DFT results

When Sn2Mg5 (Cmcm) is calculated with r2SCAN, the imaginary part of the interband dielectric function at 0.5 eV is 46, the imaginary part of the interband dielectric function at 0.75 eV is 27, the imaginary part of the interband dielectric function at 1 eV is 27, the imaginary part of the interband dielectric function at 1.25 eV is 28, the imaginary part of the interband dielectric function at 1.5 eV is 28 and the imaginary part of the interband dielectric function at 2 eV is 40.

We ran HSE06 with spin-orbit coupling where it matters, at 300 K on CdSiAsP (I212121) and found that its HSE06 density-of-states hole mass mdh is 0.37 m0.

We ran r²SCAN with HSE06 band edges on interstitial S in VK3O3S (P2_1/m) (in the growth limit that most favours this defect) and found that its formation energy at the VBM for charge state -1 is 4.94 eV and its formation energy at the VBM for charge state -2 is 8.64 eV.

When the (11-20) surface of Al5P2AsSb2 (R3m) (6.1 Å film) is calculated with r2SCAN, the E_surf is 0.76 J m⁻².

When hexagonal SnPt (biaxially strained by +1.5% in the (0001) plane) is calculated with SG4, the wavenumber of the lowest-lying optical phonon at the Brillouin zone centre (negative if imaginary) is 70.00 cm⁻¹.

When ZnCuTi4N2 (P-6m2) is calculated with r2SCAN, the electric field gradient Vzz at Cu is -7.44 ×10²¹ V/m², the asymmetry parameter of the electric field gradient at Cu is 0.00, the Cu quadrupolar coupling constant CQ (absolute value) is 39.6 MHz, the highest zero-field quadrupole resonance frequency of the Cu nuclei is 19.8 MHz, the electric field gradient Vzz at Zn is -9.83 ×10²¹ V/m² and the asymmetry parameter of the electric field gradient at Zn is 0.00.

When BaMn2Bi2 (I4/mmm) (at 0.5 GPa) is calculated with SOGGA, the density of electronic states g(E) within roughly 0.2 eV on either side of the Fermi level is 0.158 states/eV per atom and the maximum site-projected spin moment is 3.667 Bohr magnetons. In the lab, BaMn2Bi2 (I4/mmm) shows an ordered moment of 3.83 μB (for Mn, at 4 K, by neutron diffraction, on a single crystal).

When CuY2O2 (I4/mmm) (at the lattice parameters of Y2AuO2) is calculated with LDA (VWN), the density of electronic states g(E) within roughly 0.2 eV on either side of the Fermi level is 0.234 states/eV per atom.

When Rh5ZrSi (P4/mmm) is calculated with r2SCAN (remark: metallic, and in good metals electrons carry most of the heat), the Pugh's ratio B/G is 2.23, the P-wave velocity VP is 5.97 km s⁻¹, the transverse acoustic velocity is 3.17 km s⁻¹, the mean sound speed is 3.54 km s⁻¹, the Debye temperature TD is 428 K and the minimum lattice thermal conductivity is 1.1 W/m·K.

We ran MACE-MPA-0 (machine-learned potential) on Pt2Ni3U (Imm2) and found that its heat of formation is -0.37 eV atom⁻¹.

When Ni2PtCo2Mn3 (Fmm2) (ε_biax = +2.4% in the (001) plane, all other strains zero) is calculated with PBEsol+DMFT, the largest lasting magnetic moment of any d shell in the paramagnetic regime is 3.383 Bohr magnetons and the instantaneous d-shell moment (maximum over sites) is 3.577 Bohr magnetons.

When γ-Ca2SiO4 is calculated with r2SCAN, the static k value is 7.6.

When HgAgNaSiTe4 (I-4) is calculated with HISS, the wavenumber of the lowest-lying optical phonon at the Brillouin zone centre (negative if imaginary) is 19.60 cm⁻¹.

We ran r2SCAN on PbCsO2 (C2) and found that its mass per unit volume is 4.63 g/cm³, its decomposition energy ΔEd (compound minus competing phases) is 202 meV atom⁻¹ and its crystal binding energy relative to isolated atoms is 3.42 eV atom⁻¹.

We ran r²SCAN+rVV10 on Y2N (R-3m) and found that its imaginary part of the interband dielectric function at 0.5 eV is 23, its imaginary part of the interband dielectric function at 0.75 eV is 29, its imaginary part of the interband dielectric function at 1 eV is 18, its imaginary part of the interband dielectric function at 1.25 eV is 14, its imaginary part of the interband dielectric function at 1.5 eV is 13 and its imaginary part of the interband dielectric function at 2 eV is 7.5.

We ran r²SCAN+D3(BJ) on C2As2F12N2Te4 (P2_1/c) (under an applied pressure of 4 GPa) (remark: doubtful) and found that its hole effective mass (harmonic mean over directions) is 1.935 m0.

When SnCdCuAgSe4 (I-4) is calculated with r2SCAN, the heat of formation is -0.43 eV atom⁻¹.

We ran r2SCAN on the 189Os Mössbauer spectrum of Ra2OsO6 (Fm-3m) and found that its δ(Os) relative to the ¹⁸⁹Ir source is -2.94 mm/s and its eQV_zz(Os) is 0.00 mm/s.

When Zn5Pd4Ti (P4/mmm) is calculated with r2SCAN, the resistivity × MFP, worst axis is 50.8 ×10⁻¹⁶ Ω m².

We ran r²SCAN+rVV10 with HSE06 band edges on tetragonal Bi2O2Se (112) covered by orthorhombic AuSn4 (001) (remark: this method failed a lab check: a barrier's change between two metals on one substrate) and found that its barrier height ΦBn is -0.570 eV and its barrier height ΦBp is 1.52 eV.

When ordered Nb2W2.5Mo0.5 (P4/mmm) is calculated with HSE06, the density of electronic states g(E) within roughly 0.4 eV on either side of the Fermi level is 0.481 states/eV per atom.

When Be on B's site in cristobalite-type BAsO4 (I-4) is calculated with r²SCAN with HSE06 band edges (remark: further charges may be stable), the emission FWHM at 300 K for electron capture in charge state 0 is 0.81 eV.

When AgCuPtPd (R3m) is calculated with r2SCAN, the Cu quadrupolar coupling constant CQ (absolute value) is 13.2 MHz, the highest zero-field quadrupole resonance frequency of the Cu nuclei is 6.60 MHz, the electric field gradient Vzz at Ag is -3.80 ×10²¹ V/m² and the asymmetry parameter of the electric field gradient at Ag is 0.00.

When electrons in Cu2HgSnTe2S2 (C2) is calculated with HSE06 + SOC, the thermopower at 900 K for a doping level of 1e+18 cm⁻³ is -280 uV/K, the thermopower at 900 K for a doping level of 1e+19 cm⁻³ is -227 uV/K and the thermopower at 900 K for a doping level of 1e+20 cm⁻³ is -134 uV/K.